Simulation summary

HSEsol run on InSnSb (indium tin antimonide) (F-43m) finished: calculated band gap = 0.00 eV
r2SCAN run on Ho5Ir3 (P4/ncc) (remark: 4f levels left out) finished: calculated band gap = 0.00 eV
PET-OMAD-S (machine-learned potential) run on Mg3STe2 (P3m1) finished: V/N = 29.4 Å³/atom
LDA run on Ti2TaRu6Al3 (P-3m1), neutral Ru vacancy (next to 4 Al and 4 Ti), 36-atom cell, from the pure elements (remark: doubtful: it includes the strain energy of another functional's geometry) finished: E_form = 2.58 eV
r²SCAN with HSE06 band edges run on Al4CdAs4Se (R3m), Li atom occupying a Cd lattice site (remark: further charges may be stable) finished: acceptor level (0/-1) above Ev = 0.38 eV, acceptor level (0/-1) below Ec = 1.86 eV
r²SCAN+U run on TbFeO3 (Pnma) (remark: 4f moments left out) finished: log-log slope of magnetic moment versus volume = 0.12, modulus of hydrostatic compression = 196 GPa [observed: bulk modulus = 181 GPa (orthorhombic perovskite, powder, synchrotron XRD in diamond anvil cell)]
r2SCAN run on CaLa2ZrO6 (R-3) finished: ⟨V_Bader⟩(Ca) = 11.2 Å3, ⟨V_Bader⟩(La) = 19.6 Å3, ⟨V_Bader⟩(Zr) = 9.8 Å3, ⟨V_Bader⟩(O) = 14.7 Å3
r2SCAN run on HfTiCu4 (Cmmm) finished: ⟨q_Bader⟩(Hf) = 1.46 e, ⟨q_Bader⟩(Ti) = 1.26 e, ⟨q_Bader⟩(Cu) = -0.68 e
r²SCAN with HSE06 band edges run on ZnAl2O4 spinel (Fd-3m), O vacancy (remark: further charges may be stable) finished: FWHM at 300 K of the luminescence from electron capture by a centre of charge +2 = 0.75 eV
r2SCAN run on Y2Ni4Ga3Si (P-4m2) finished: Js = 0.045 T, degree of spin polarisation at the Fermi energy = 5 %
HSE06 run on TiSnS4 (titanium tin sulfide) (Imma), 1/1 superlattice finished: calculated band gap = 0.78 eV
PBEsol run on B2NP (Pmc2_1), ε_biax = +2.4% in the (001) plane finished: V/N = 9.0 Å³/atom
r²SCAN+rVV10 run on Tl2InUS4 (thallium indium uranium sulfide) (P2/m) finished: Tl-6s N(EF) per eV per Tl atom = 0.006, Tl-6p N(EF) per eV per Tl atom = 0.13, In-5s N(EF) per eV per In atom = 0.38, In-5p N(EF) per eV per In atom = 0.017, U-6d N(EF) per eV per U atom = 0.33, U-5f N(EF) per eV per U atom = 0.56
r2SCAN run on Ta2VPt intermetallic (Ama2) (remark: metallic, and in good metals electrons carry most of the heat) finished: B/G ratio = 2.03, longitudinal sound velocity = 4.92 km s⁻¹, transverse speed of sound = 2.68 km s⁻¹, average sound speed v_avg = 2.99 km s⁻¹, θD = 352 K, minimum lattice thermal conductivity = 0.89 W/(m K)
r2SCAN run on Pd3Ti3Ge2Si (P-62m) (remark: metallic, and in good metals electrons carry most of the heat) finished: B/G ratio = 2.21, longitudinal sound velocity = 5.92 km s⁻¹, transverse speed of sound = 3.15 km s⁻¹, average sound speed v_avg = 3.52 km s⁻¹, θD = 423 K, minimum lattice thermal conductivity = 1.1 W/(m K)
r²SCAN+rVV10 run on film of orthorhombic Y3Ge5(001) on cubic La(110) finished: interfacial work of separation = 2.46 J/m^2, shortest nearest-neighbor distance across the interface = 2.80 angstrom, junction contact potential = 1.48 eV
r²SCAN with spin–orbit coupling run on Ga5As3S3 (Pmm2) finished: S (undoped, τ ∝ 1/DOS, 900 K) = -545 μV/K
r2SCAN run on LaZnSbO (P4/nmm), at 600 K finished: cubic anharmonic force as a percentage of the harmonic force at classical thermal displacements = 27, percentage share of four-phonon interactions in the scattering of heat-conducting phonons = 21, percentage of κ_lat carried by phonon coherences = 9
r2SCAN run on CaIn2Ge (calcium indium germanide) (P4/mmm) finished: plasma energy = 7.90 eV, vF,rms = 11.6 ×10⁵ m/s, ρ0 × λ = 9.51 ×10⁻¹⁶ Ω m², minimum plasma frequency = 7.58 eV, maximum plasma frequency = 8.50 eV, ρλ along the most favorable axis = 8.08 ×10⁻¹⁶ Ω m²
r2SCAN run on CoNi2Zn8 (Immm) finished: calculated band gap = 0.00 eV
r²SCAN+rVV10 run on Y4Se3 (R-3m) finished: plasma energy = 2.34 eV, vF,rms = 3.61 ×10⁵ m/s, ρ0 × λ = 34.9 ×10⁻¹⁶ Ω m², minimum plasma frequency = 1.82 eV, maximum plasma frequency = 2.56 eV, ρλ along the most favorable axis = 29.7 ×10⁻¹⁶ Ω m²
r2SCAN run on CdBeSi2P4 (I-4) finished: compression modulus = 91 GPa
r2SCAN run on La2RhSn4 intermetallic (Amm2) finished: ⟨q_Bader⟩(La) = 1.46 e, ⟨q_Bader⟩(Rh) = -1.11 e, ⟨q_Bader⟩(Sn) = -0.45 e
r²SCAN+rVV10 run on Fm-3m NdS(100) on Fm-3m LaSe(100) finished: interfacial work of separation = 0.704 J/m^2, shortest nearest-neighbor distance across the interface = 2.97 angstrom, junction contact potential = 0.0969 eV